[HSE06 hybrid DFT] V2O3 (space group Iba2): calculated minimum vertical gap between the valence and conduction bands = 2.37 eV; vs measured: V2O3 (monoclinic, antiferromagnetic insulator, C2/c): band gap = 0.75 eV (single crystal, optical conductivity)
[HSE06 hybrid DFT] Li2Mg3Cl8 (space group C2/m): calculated minimum vertical gap between the valence and conduction bands = 6.88 eV
[HSE06 hybrid DFT] Pb2TmSbO6 (space group C2/c, No. 15) (remark: 4f levels left out): calculated minimum vertical gap between the valence and conduction bands = 3.93 eV, calculated energy gap including spin-orbit interaction = 3.69 eV
[HSE06 hybrid DFT] C14H10O2N2Cl2 (space group P-1, No. 2): calculated minimum vertical gap between the valence and conduction bands = 4.20 eV, calculated energy gap including spin-orbit interaction = 3.99 eV
[HSE06 hybrid DFT] NaSr2BiS4 (space group Imma): calculated minimum vertical gap between the valence and conduction bands = 2.70 eV, calculated energy gap including spin-orbit interaction = 2.06 eV, calculated lowest direct energy gap with spin–orbit effects = 2.13 eV
[HSE06 hybrid DFT] MgC2 (space group P42/mnm, No. 136): calculated minimum vertical gap between the valence and conduction bands = 3.94 eV
[HSE06 hybrid DFT] Sm2(CN2)NCl (space group Cmmm, No. 65) (remark: 4f levels left out): calculated minimum vertical gap between the valence and conduction bands = 3.48 eV
[HSE06 hybrid DFT] Fr2NpCl6 (space group Fm-3m, No. 225): calculated minimum vertical gap between the valence and conduction bands = 3.66 eV
[HSE06 hybrid DFT] ThNI (space group P4/nmm): calculated minimum vertical gap between the valence and conduction bands = 3.72 eV, calculated energy gap including spin-orbit interaction = 3.43 eV, calculated lowest direct energy gap with spin–orbit effects = 3.43 eV
[HSE06 hybrid DFT] In2Ta3Cl9 (space group C2/m): calculated minimum vertical gap between the valence and conduction bands = 1.86 eV
[HSE06 hybrid DFT] NbVO5 (space group Pnma): calculated minimum vertical gap between the valence and conduction bands = 3.32 eV, calculated energy gap including spin-orbit interaction = 3.26 eV
[HSE06 hybrid DFT] CdTiNb2O8 (space group P2, No. 3): calculated minimum vertical gap between the valence and conduction bands = 4.12 eV, calculated energy gap including spin-orbit interaction = 4.05 eV